Computed values

Ru4Si3Zn (space group P-4m2, #115) | r²SCAN | atomic volume: 12.5 A^3/atom
Ge2HgNiY (space group I-4m2, #119) | r²SCAN | atomic volume: 18.6 A^3/atom
TbRu2B2 (space group I4/mmm), -1.5% uniaxial strain along [110] | GGA-PBEsol | atomic volume: 13.7 A^3/atom
FrAgPaS3 (space group Cmcm) | r2SCAN+rVV10 | atomic volume: 28.4 A^3/atom
CaRh2GeP (space group I4mm) | r2SCAN+rVV10 | atomic volume: 16.7 A^3/atom
Nb6MnMg (space group Pm-3), -2.4% uniaxial strain along [111] | HSE | atomic volume: 17.1 A^3/atom
BaO3Sn2 (space group C2/c, #15), pressure: 0.5 GPa | GGA-PBEsol | atomic volume: 20.0 A^3/atom
AlAuScZn (space group F-43m, #216) | HSE | atomic volume: 17.0 A^3/atom
1T-S2Ta (space group P-3m1, #164) | r2SCAN+D4 | atomic volume: 19.8 A^3/atom [experiment: S2Ta (Fmm2): volume 35.06 Å³/atom (diffraction)]
BiCu2In (space group Pmm2, #25) | GGA-PBEsol | atomic volume: 19.5 A^3/atom
GeN3P (space group P21, #4) | r²SCAN | atomic volume: 11.9 A^3/atom
PoS3Sr4 (space group Pm-3m, #221) | GGA-PBEsol | atomic volume: 29.9 A^3/atom